At the r2SCAN+rVV10 level, γ-cesium lead triiodide (Pnma) shows an incompressibility of 15 GPa. Experiment gives it a bulk modulus of 14 GPa (powder, synchrotron XRD in a diamond anvil cell).
According to PET-MAD-S 1.6+D3(BJ) (machine-learned potential), BeZn₃S₂Se₂ (R3m) has an incompressibility of 73 GPa.